Within r2SCAN, NiCr2S4 [Fd-3m] is found to have a Ni 3d PDOS at E$_F$ (states/eV/Ni atom) of 2.30, a Cr 3d PDOS at E$_F$ (states/eV/Cr atom) of 0.39 and a S 3p PDOS at E$_F$ (states/eV/S atom) of 0.22.
K$_2$PdCl$_4$ (001) (P4/mmm) grown on CuGaTe$_2$ (110) (I$\bar{4}$2d), fit 2 was studied in r2SCAN+rVV10 with HSE06 band edges, where its valence band offset E$_v$(K$_2$PdCl$_4$) − E$_v$(CuGaTe$_2$) equals -1.42 eV and its conduction band offset E$_c$(K$_2$PdCl$_4$) − E$_c$(CuGaTe$_2$) equals 0.425 eV.
C$_{11}$H$_9$ClCuN$_9$ [P2$_1$/m, #11] was studied in r2SCAN+rVV10, where its energy above the convex hull equals 352 meV per atom, its cohesive energy per atom equals 4.86 eV/atom and its density equals 1.95 g/cm³.
Within r2SCAN with HSE06 band edges, a vacancy on the Zn sublattice in BeZn$_3$S$_4$ [I$\bar{4}$2m, #121] (Wyckoff position 2a at (0, 0, 0), chemical potentials most favourable to the defect) is found to have a defect formation energy at mid-gap of 0.64 eV.
Within r2SCAN, Bi$_4$Rh$_6$Ba [P$\bar{6}$m2, #187] is found to have a σ$_{abs}$/V for a small spherical nanoparticle in water at λ = 400–700 nm of 16 μm²/μm³ and a σ$_{abs}$/V for a small spherical nanoparticle in water at λ = 700–1350 nm of 4.6 μm²/μm³.
Within r2SCAN+rVV10, AgLaTe$_2$ [P$\bar{4}$2$_1$m, #113] is found to have an energy above the convex hull of 85 meV per atom, a cohesive energy per atom of 4.25 eV/atom, a density of 6.33 g/cm³ and a formation energy E$_f$ calculated with spin–orbit coupling (SOC) of -1.139 eV/atom.
Zr3NbTe8 [R-3m] was studied in r2SCAN+rVV10, where its wavelength of the reflectance dip equals 520 nm and its minimum reflectance of the dip equals 25 %.
Within r2SCAN-L, Mg2Si2SbPAs2 [P1] (remark: doubtful: it includes the strain energy of another functional's geometry) is found to have a ΔE$_f$ of -0.31 eV/atom.
IrBaTeO$_6$ [P312, #149] was studied in r2SCAN and HSE06, where its largest longitudinal piezoelectric stress constant equals 0.14 C/m2, its effective d$_{33}$ along the optimum direction equals 2.2 pC/N, its max. piezo charge constant d (shear mode) equals 5.0 pC/N, its magnitude of d$_h$ equals 0.0 pC/N, its maximum longitudinal piezoelectric voltage coefficient equals 22.4 mV m/N and its maximum thickness-mode electromechanical coupling coefficient k_t² equals 0.1 %.
Ca2Mg2Ta2O9 [P-3c1] was studied in HSE06, where its average volume per atom equals 12.1 A^3/atom.
Ti$_2$Te$_3$ [P$\bar{3}$1c, #163] was studied in r2SCAN+rVV10, where its nearest-neighbour bond length d(Ti–Te) equals 2.77 angstrom.
In$_5$Ni$_3$Cs [P6/mmm, #191] was studied in r2SCAN+rVV10, where its average volume per atom equals 25.4 A^3/atom.
Within r2SCAN, Cd$_{13}$Cs [Fm$\bar{3}$c, #226] is found to have a V$_{zz}$ at the Cs nucleus of 0.00 ×10²¹ V/m².
Within r2SCAN, BiBa$_2$SbO$_6$ [R$\bar{3}$, #148] is found to have a ν of the strongest IR band of 511 cm⁻¹, a band strength A of the most intense IR absorption of 3080 km/mol, a sum of infrared (IR) band intensities of 10739 km/mol and an ω$_{LO}$,max of 649 cm⁻¹.
Within r2SCAN+rVV10, MgGeS3 [C2/m] is found to have an electron band mass of 0.37 mₑ.
Within r2SCAN+rVV10 with HSE06 band edges, P4/mbm Nb3B2(110) on P42/ncm AuBr(001) (remark: this method failed a lab check: a barrier's change between two metals on one substrate) is found to have an n-SBH of 2.11 eV and a p-SBH of 0.39 eV.
Within PBEsol, Pt$_3$Mo [I4/mmm, #139] (remark: without LO-TO splitting) is found to have a highest optical phonon frequency at Γ of 185 cm⁻¹.
Within r2SCAN+rVV10, Ta$_{0.52}$Al$_{0.48}$O$_{2.02}$ glass (remark: a learned potential made the glass) is found to have a Cahill-Pohl minimum thermal conductivity at 300 K of 0.97 W/m·K, a high-temperature amorphous limit of thermal conductivity (Cahill–Pohl) of 1.1 W/m·K, a longitudinal wave velocity of 5.00 km s⁻¹ and a shear wave speed of 2.78 km s⁻¹.
Experiment gives Rh (Fm-3m) a = 3.8 Å (fcc, 298 K). fcc Rh was studied in PBE+D3, where its lattice parameter a equals 3.793 angstrom.
Within r2SCAN, Mo$_6$ZrAl$_2$Cs$_2$O$_{24}$ [P$\bar{1}$, #2] is found to have a number of 5p electrons per cesium atom in filled states of 6.0, a barycentre of the filled part of the Cs 5p band referenced to the valence band edge E$_v$ of -5.52 eV, a number of 3p electrons per aluminum atom in filled states of 0.6, a barycentre of the filled part of the Al 3p band referenced to the valence band edge E$_v$ of -4.20 eV, a number of 4d electrons per zirconium atom in filled states of 1.7 and a barycentre of the filled part of the Zr 4d band referenced to the valence band edge E$_v$ of -3.18 eV.
HgCaO$_2$ [R$\bar{3}$m, #166] (T/K = 300) was studied in r2SCAN, where its lattice thermal conductivity (k$_L$) equals 17 W/m·K, its lattice thermal conductivity κ$_{pure}$ of isotopically pure material equals 17 W/m·K, its lattice thermal conductivity of a polycrystal with 100 nm grains equals 10 W/m·K, its thermal diffusivity of the lattice equals 8.4 mm²/s, its constant-volume volumetric heat capacity ρc_v equals 2.00 MJ/(m³ K) and its anharmonic phonon linewidth as a percentage of phonon frequency (weighted by heat capacity) equals 2.2.
CrPtZnO$_3$ [P1, #1] was studied in r2SCAN+U, where its ΔE$_f$ equals -1.62 eV/atom.
In experiments on CdBiO2Br (alloy, I4/mmm), the band gap is 2.76 eV (nanostructure, diffuse reflectance). Within HSE06, CdBiO$_2$Br [P2$_1$/m, #11] is found to have a calculated VBM–CBM gap of 3.66 eV.
Within r2SCAN+rVV10 with HSE06 band edges, BP (110) (F$\bar{4}$3m) contacted by TmAu (100) (Pm$\bar{3}$m) (remark: this method failed a lab check: a barrier's change between two metals on one substrate; 4f levels left out) is found to have an n-SBH of 1.31 eV and a p-SBH of 0.64 eV.
Within PBEsol+U, RhLaSbO$_6$ [P312, #149] is found to have a ν of the strongest IR band of 482 cm⁻¹, a band strength A of the most intense IR absorption of 2392 km/mol, a sum of infrared (IR) band intensities of 7114 km/mol and an ω$_{LO}$,max of 668 cm⁻¹.
Within r2SCAN, GaAg$_2$S$_3$ [Cc, #9] is found to have a nearest-neighbour bond length d(Ga–S) of 2.26 angstrom and a nearest-neighbour bond length d(Ag–S) of 2.46 angstrom.
SnCa$_2$I$_6$ [P$\bar{3}$1m, #162] was studied in r2SCAN+rVV10, where its calculated bandgap in the monolayer limit equals 3.45 eV, its calculated monolayer direct band gap equals 3.53 eV and its calculated single-layer band gap including spin-orbit interaction equals 3.30 eV.
Within r2SCAN+rVV10 with HSE06 band edges, Fm-3m Pt(100) on R-3m B6O(10-11), fit 2 (remark: this method failed a lab check: a barrier's change between two metals on one substrate) is found to have an n-SBH of 2.06 eV and a p-SBH of 0.749 eV.
Within r2SCAN+rVV10, AuNb2Te4 [P3m1] is found to have a number of 5p electrons per tellurium atom in filled states of 4.2 and a tellurium 5p band centre (filled states only, Fermi level at zero) of -3.15 eV.
Within r2SCAN+rVV10, ordered TlTe$_{0.5}$S$_{1.5}$ [Pnma, #62] is found to have an effective mass of electrons along the crystallographic c axis of 0.25 mₑ, a m$_e$*[010] of 0.93 mₑ and an effective electron mass in the a direction of 3.0 mₑ.
BiKRb$_2$Br$_6$ [P2$_1$/c, #14] was studied in r2SCAN+SOC, where its SOC-induced valence-band spin splitting equals 0.00 meV, its valence-band spin-splitting coefficient α equals 0.00 eV Å, its CB spin splitting equals 0.00 meV and its CB spin-splitting coefficient α equals 0.00 eV Å.
Within r2SCAN+rVV10 with HSE06 band edges, Mg on the Cu site in MgCu$_2$GeTe$_4$ [I$\bar{4}$2m, #121] (in the growth limit that most favours this defect) is found to have a defect formation energy at mid-gap of 0.54 eV.